DFT results

Calculations on WFe₂Pt [P4/mmm] with r2SCAN yield an energy above hull of 195 meV/atom, a cohesive energy of 5.74 eV/atom, a states at Fermi level of 0.63 per eV per atom, an unenhanced Sommerfeld coefficient of 5.96 mJ/(mol K²), a density of 15.15 g/cm³ and a formation energy with spin-orbit coupling of 0.008 eV/atom. With r2SCAN, we obtain for YPtCu [Cmcm] an energy above hull of 41 meV/atom, a cohesive energy of 5.43 eV/atom, a states at Fermi level of 0.45 per eV per atom, an unenhanced Sommerfeld coefficient of 3.18 mJ/(mol K²), a density of 10.34 g/cm³ and a formation energy with spin-orbit coupling of -0.844 eV/atom. With r2SCAN, we obtain for Mg2In8Al [P4/mmm] a cohesive energy of 2.40 eV/atom, a states at Fermi level of 0.40 per eV per atom, an unenhanced Sommerfeld coefficient of 10.3 mJ/(mol K²) and a density of 6.12 g/cm³. Calculations on Hf4SnC3 [P63/mmc] (element: Hf) with a learned potential, harmonic, at constant volume, without any electrons' part, on a structure that the potential relaxed and DFT didn't yield a harmonic heat capacity at 298 K by a learned potential of 160.0 J/(mol K). With r2SCAN, we obtain for K₂TaTe₃O₁₂ [R3̄m] an energy above hull of 26 meV/atom, a cohesive energy of 4.48 eV/atom, a states at Fermi level of 0.15 per eV per atom, an unenhanced Sommerfeld coefficient of 6.3 mJ/(mol K²), a density of 5.07 g/cm³ and a formation energy with spin-orbit coupling of -1.655 eV/atom. Calculations on LaNiRhGa [R3m] with r2SCAN yield an energy above hull of 49 meV/atom, a cohesive energy of 4.87 eV/atom, a states at Fermi level of 0.51 per eV per atom, an unenhanced Sommerfeld coefficient of 4.84 mJ/(mol K²) and a density of 8.01 g/cm³. Experiment gives Ag2CO3 (P21/m) at ambient pressure a heat capacity of 26.62 cal/(mol K) (290.2 K) and a standard entropy of 167 J/(mol K) (298.15 K, evaluated compilation). Calculations on silver(I) carbonate (Ag2CO3) [P2₁/m] (at a pressure of 8 GPa) with r2SCAN yield a lowest optical phonon at the zone centre (negative if imaginary) of 25.69 cm⁻¹, a mean linear thermal expansion coefficient at 300 K of 11.89 10⁻⁶/K, a mean Grüneisen parameter at 300 K of 1.446, a heat capacity at constant pressure at 300 K of 106.62 J/(mol K) and an entropy at 298.15 K of 147.24 J/(mol K). Calculations on Zr2VFe3 [R-3m] with r2SCAN yield an energy above hull of 5 meV/atom, a cohesive energy of 5.16 eV/atom, a states at Fermi level of 0.72 per eV per atom, an unenhanced Sommerfeld coefficient of 10.14 mJ/(mol K²) and a density of 7.22 g/cm³. In the lab, PtS (P42/mmc) shows a heat capacity of 43.4 J/(mol K) (298.15 K). With r2SCAN, we obtain for PtS [P42/m] an isochoric heat capacity (50 K) of 11.4 J/(mol K), an isochoric heat capacity (100 K) of 23.4 J/(mol K), an isochoric heat capacity (200 K) of 37.6 J/(mol K), an isochoric heat capacity (298 K) of 43.4 J/(mol K), an isochoric heat capacity (600 K) of 48.2 J/(mol K) and an isochoric heat capacity (1000 K) of 49.2 J/(mol K). With r2SCAN, we obtain for Mg₂NiSn₂ [I4₁/amd] an energy above hull of 81 meV/atom, a cohesive energy of 3.08 eV/atom, a states at Fermi level of 0.40 per eV per atom, an unenhanced Sommerfeld coefficient of 4.75 mJ/(mol K²), a density of 5.46 g/cm³ and a formation energy with spin-orbit coupling of -0.161 eV/atom. Calculations on TiFeCoSi [F4̄3m] (with the lattice vectors of CrFeCoSi) with PBEsol+DMFT yield an electronic heat capacity coefficient γ of 18.804 mJ/(mol K²). Calculations on Fe₂NiPt₃ [P4/mmm] with r2SCAN yield an energy above hull of 51 meV/atom, a cohesive energy of 5.44 eV/atom, a states at Fermi level of 0.93 per eV per atom, an unenhanced Sommerfeld coefficient of 13.14 mJ/(mol K²), a density of 15.32 g/cm³ and a formation energy with spin-orbit coupling of -0.254 eV/atom. With r²SCAN, quasi-harmonic to first order, at constant pressure, with the electrons' part, if any, we obtain for Mg₃IrO₆ [R3̄] a heat capacity at constant pressure at 300 K by r2SCAN of 190 J/(mol K). Calculations on Ba₂InGeTe₅ [Cmc2₁] with r²SCAN+rVV10 yield an energy above hull of 75 meV/atom, a cohesive energy of 3.68 eV/atom, a states at Fermi level of 0.36 per eV per atom, an unenhanced Sommerfeld coefficient of 7.56 mJ/(mol K²), a density of 5.78 g/cm³ and a formation energy with spin-orbit coupling of -1.046 eV/atom. Calculations on ZrCuSiP [P4/nmm] with r2SCAN yield a vibrational entropy (50 K) of 4.8 J/(mol K), a vibrational entropy (100 K) of 24.8 J/(mol K), a vibrational entropy (200 K) of 68.4 J/(mol K), a vibrational entropy (298 K) of 102.0 J/(mol K), a vibrational entropy (600 K) of 167.6 J/(mol K) and a vibrational entropy (1000 K) of 217.6 J/(mol K). Calculations on Pd5SnAs2 [Immm] with PBEsol+DMFT yield an electronic heat capacity coefficient γ of 8.024 mJ/(mol K²). With r2SCAN, we obtain for ErNiSi3 [Cmmm] a vibrational entropy (50 K) of 8.0 J/(mol K), a vibrational entropy (100 K) of 34.5 J/(mol K), a vibrational entropy (200 K) of 88.0 J/(mol K), a vibrational entropy (298 K) of 128.5 J/(mol K), a vibrational entropy (600 K) of 209.5 J/(mol K) and a vibrational entropy (1000 K) of 272.0 J/(mol K). With r2SCAN, we obtain for Ba2Au3In4Bi [P-4m2] an energy above hull of 58 meV/atom, a cohesive energy of 3.23 eV/atom, a states at Fermi level of 0.38 per eV per atom, an unenhanced Sommerfeld coefficient of 8.9 mJ/(mol K²), a density of 9.15 g/cm³ and a formation energy with spin-orbit coupling of -0.606 eV/atom. With r2SCAN, we obtain for NiPt₆Cu₂ [Fmmm] an energy above hull of 34 meV/atom, a cohesive energy of 5.28 eV/atom, a states at Fermi level of 0.86 per eV per atom, an unenhanced Sommerfeld coefficient of 18.18 mJ/(mol K²), a density of 17.87 g/cm³ and a formation energy with spin-orbit coupling of -0.104 eV/atom. With r2SCAN, we obtain for BaPd2In2 [I4/mmm] an energy above hull of 33 meV/atom, a cohesive energy of 3.67 eV/atom, a states at Fermi level of 0.47 per eV per atom, an unenhanced Sommerfeld coefficient of 5.55 mJ/(mol K²) and a density of 7.76 g/cm³. With PET-OMAD-S (machine-learned potential), we obtain for Ga₂SSe₂ [Imm2] a lowest optical phonon at the zone centre (negative if imaginary) of 67.00 cm⁻¹, a mean linear thermal expansion coefficient at 300 K of 5.293 10⁻⁶/K, a mean Grüneisen parameter at 300 K of 0.280, a heat capacity at constant pressure at 300 K of 116.10 J/(mol K) and an entropy at 298.15 K of 174.50 J/(mol K). Calculations on Mn₂Pd₃Cu [Pmmm] with r2SCAN yield an energy above hull of 0.0 meV/atom, a cohesive energy of 4.20 eV/atom, a states at Fermi level of 0.29 per eV per atom, an unenhanced Sommerfeld coefficient of 4.08 mJ/(mol K²) and a density of 9.57 g/cm³. Calculations on HfTiGe [P6̄2m] with PBEsol+DMFT yield an electronic heat capacity coefficient γ of 3.810 mJ/(mol K²). With PBEsol+DMFT, we obtain for nickel disilicide (NiSi2) [Fm3̄m] (+3.6% biaxial strain parallel to (111)) an electronic heat capacity coefficient γ of 2.385 mJ/(mol K²).